r2SCAN predicts that Y2ScS3 (space group P-3m1, trigonal) has an Im ε_inter at ħω = 0.5 eV of 15, an Im ε_inter at ħω = 0.75 eV of 5.2, an Im ε_inter at ħω = 1 eV of 2.8, an Im ε_inter at ħω = 1.25 eV of 2.0, an Im ε_inter at ħω = 1.5 eV of 1.6 and an Im ε_inter at ħω = 2 eV of 1.4.

r2SCAN+rVV10 gives BaAu3Sb (space group Cmcm, orthorhombic) a volume of 25 Å³/atom.

PET-OMat-S (machine-learned potential) predicts that BaSeI (space group C2/m, monoclinic) has a highest Γ-point phonon frequency of the simulation cell of 258.9 1/cm.

r2SCAN predicts that Pt2ZnIn (space group P4/mmm, tetragonal) has a σ_abs/V for a small spherical nanoparticle in water at λ = 400–700 nm of 18 μm²/μm³ and a σ_abs/V for a small spherical nanoparticle in water at λ = 700–1350 nm of 6.7 μm²/μm³.

r2SCAN+rVV10 gives CoRhZrTe6 (space group Pm, monoclinic) a density of 7.39 g/cm3, a decomposition energy (negative if stable) of 30 meV atom⁻¹, an E_coh of 4.08 eV per atom and a Fermi-level density of states of 0.31 per eV per atom.

HSE06 gives a magnesium vacancy defect in chalcopyrite MgSnAs2 (remark: further charges may be stable) a (2+/+) charge transition level above the VBM of 0.44 eV, a (2+/+) charge transition level below the CBM of 0.86 eV, a (+/0) charge transition level above the VBM of 0.51 eV, a donor ionization energy (+/0) of 0.78 eV, an acceptor ionization energy (0/-) of 0.57 eV and a (0/-) charge transition level below the CBM of 0.73 eV.

r2SCAN gives Ag3Ga8Al2 (space group C2/m) a product of resistivity and electron mean free path along the least favourable axis of 15.5 ×10⁻¹⁶ Ω m².

r2SCAN predicts that Sr2AuGa (space group Amm2, orthorhombic) has a C11 of 59.5 GPa, a C12 of 31.4 GPa, a C13 of 28.0 GPa, a C22 of 36.7 GPa, a C23 of 30.2 GPa and a C33 of 50.7 GPa.

r2SCAN+rVV10 predicts that CaHI (space group P4/nmm, tetragonal) (T/K = 300) has a frequency at 50% cumulative lattice thermal conductivity of 43 1/cm and a frequency at 90% cumulative lattice thermal conductivity of 87 1/cm.

PET-MAD-S 1.6 (machine-learned potential) gives Fr3RbBrCl3 (space group Amm2, orthorhombic) (remark: without LO-TO splitting) a highest Γ-point phonon frequency of 100 1/cm.

r2SCAN gives InAl2N3 (space group Cc, monoclinic) (T/K = 300) an a-axis phonon thermal conductivity κph of 64 W/mK, a lattice thermal conductivity along [010] of 55 W/mK and a phonon thermal conductivity parallel to c of 65 W/mK.

r2SCAN predicts that BaRuRhP2 (space group I-4m2, tetragonal) has a N(EF) of 0.32 per eV per atom.

PET-OMAD-S (machine-learned potential) gives In2AlBi3 (space group Cm, monoclinic) a lowest Γ-point phonon frequency excluding acoustic modes (imaginary reported as negative) of 17.33 1/cm.

HSE06 + SOC predicts that p-type conduction in BaMgS2 (space group Pmmn, orthorhombic) has a Seebeck coefficient at 600 K and a carrier concentration of 1e+18 cm⁻³ of 681 μV/K, a Seebeck coefficient at 600 K and a carrier concentration of 1e+19 cm⁻³ of 485 μV/K, a Seebeck coefficient at 600 K and a carrier concentration of 1e+20 cm⁻³ of 307 μV/K and a Seebeck coefficient at 600 K and a carrier concentration of 1e+21 cm⁻³ of 170 μV/K.

r2SCAN with HSE06 band edges gives a calcium vacancy defect in NaCa2IO6 (space group P21/c, monoclinic) (μi fixed by the host's decomposition phases) a formation energy at the VBM for charge state +3 of 2.52 eV, a formation energy at the VBM for charge state +2 of 2.89 eV, a formation energy at the VBM for charge state +1 of 3.67 eV, a formation energy at the VBM for charge state -1 of 5.72 eV and a formation energy at the VBM for charge state -2 of 7.92 eV.

r2SCAN gives La2Rh4Ge3P (space group P-4m2) a width of the energy range where the principal components of Re ε differ in sign of 0.00 eV and an average interband ε₂ between 800 and 2500 nm of 34.

r2SCAN+rVV10 gives ordered Cd0.125Mg0.375Zn0.5Se (space group P3m1, trigonal) a calculated lowest direct bandgap of 1.753 eV.

PBEsol gives Rh3Ge2 (space group P-3m1, trigonal) a volume of 15 Å³/atom.

rVV10 predicts that GdHAt2 (space group P63/mmc, hexagonal) has a density of 8.198 g/cm3, a mean nearest-neighbor separation of 2.828 Å, a lattice parameter a of 4.121 Å, a cell parameter along the c axis of 15.93 Å and a ⟨dNN⟩ (Gd site, 3-fold coordination) of 2.379 Å.

r2SCAN+U gives Mn2P4O13 (space group C2221, orthorhombic) an average atomic basin volume of manganese from Bader analysis of 8.3 Å3, an average atomic basin volume of phosphorus from Bader analysis of 2.8 Å3 and an average atomic basin volume of oxygen from Bader analysis of 15.0 Å3.

r2SCAN+rVV10 predicts that 3R-MoSe2 (space group R3m, rhombohedral) (T/K = 300) has a κ_lat of 34 W/mK, an isotopically pure lattice thermal conductivity of 37 W/mK, a phonon thermal conductivity κph in grains of size 100 nm of 14 W/mK, a lattice thermal diffusivity αL of 18 mm²/s, a constant-volume heat capacity of 1.84 MJ/(m³ K) and a Cv-weighted anharmonic phonon linewidth as % of frequency of 0.31. In the lab, MoSe2 (P63/mmc) shows a thermal conductivity of 2.5 W/(m K) (along c, 295 K, time-domain thermoreflectance).

r2SCAN+rVV10 gives Ga2TeSe2 (space group Cc, monoclinic) a C46 of -1.4 GPa.

r2SCAN shifted to the HSE06 gap predicts that LaB2O4Cl (space group P-1, triclinic) has a 589 nm refractive index for polarization 11° off the c-axis of 1.74, a refractive index for 589 nm light polarised at an angle of 42° to the b-axis of 1.77 and a principal refractive index at 589 nm (25° from a) of 1.78.

r2SCAN gives ScTiAg4Al2 (space group P4/mmm, tetragonal) an unscreened Drude plasma energy of 3.95 eV, an energy of the lowest plasmon mode of 12.55 eV, an opaque-surface solar absorptance α_sol of 50 %, a T_vis of a 10 nm film of 32 %, a width of the energy range where the principal components of Re ε differ in sign of 0.00 eV and an average interband ε₂ between 800 and 2500 nm of 23.